[r2SCAN+D3(BJ)] Hf3TaS7Se (space group P3m1), Cl substituting for S (site 4 of 7), 1 in 28: unit cell dimension a = 3.597 Å, c lattice constant = 23.70 Å, average distance from the dopant site to its 3 nearest neighbors = 2.749 Å, relative change in mean atomic volume = 0.990 %
[r2SCAN] Al2NP (space group Pmn21): unit cell dimension a = 3.427 Å, b = 6.177 Å, c lattice constant = 5.535 Å
[r2SCAN] NbP2 (space group C2/m): unit cell dimension a = 8.865 Å, b = 3.292 Å, c lattice constant = 7.548 Å, D_calc = 5.342 g/cm3, mean nearest-neighbour (NN) spacing = 2.457 Å, ∠(a, c) of the conventional cell = 119.1 degrees; vs experiment: density = 5.392 g/cm³ (X-ray)
[PBE] Rb(H2SeO3)(HSeO3) (space group P2_12_12_1): unit cell dimension a = 6.096 Å, b = 6.570 Å, c lattice constant = 18.323 Å; vs experiment: a = 5.899, b = 6.243, c = 17.909 Å (diffraction, on the paper's own axes)
[r2SCAN] BaSb3 (space group P2_1/c), at p = 2 GPa: unit cell dimension a = 7.013 Å, b = 8.070 Å, c lattice constant = 10.19 Å, D_calc = 5.985 g/cm3, mean nearest-neighbour (NN) spacing = 3.002 Å, shortest Ba–neighbor distance in the first coordination shell = 3.543 Å
[r2SCAN] hexagonal-diamond Ge (space group P63/mmc): unit cell dimension a = 3.995 Å, c lattice constant = 6.597 Å, D_calc = 5.290 g/cm3, mean nearest-neighbour (NN) spacing = 2.451 Å, shortest Ge–neighbor distance in the first coordination shell = 2.451 Å, longest Ge–X distance (X = first-shell neighbor) = 2.468 Å; vs experiment: Ge (P63/mmc): a = 3.986, c = 6.577 Å (nanostructure, synchrotron X-ray diffraction); Ge (diamond, Fd-3m): density = 5.35 g/cm³ (293 K)
[PBEsol] BaVNiP2 (space group I-4m2), (110) in-plane biaxial strain of -0.8%: unit cell dimension a = 3.853 Å, c lattice constant = 12.41 Å, D_calc = 5.568 g/cm3, mean nearest-neighbour (NN) spacing = 2.489 Å, shortest V–neighbor distance in the first coordination shell = 2.290 Å, longest V–X distance (X = first-shell neighbor) = 2.290 Å
[r2SCAN] TiRh3 (space group Pm-3m): unit cell dimension a = 3.825 Å, D_calc = 10.58 g/cm3, mean nearest-neighbour (NN) spacing = 2.705 Å, shortest Rh–neighbor distance in the first coordination shell = 2.705 Å, longest Rh–X distance (X = first-shell neighbor) = 2.705 Å; vs experiment: a = 3.845 Å (AuCu3 type), density = 10.51 g/cm³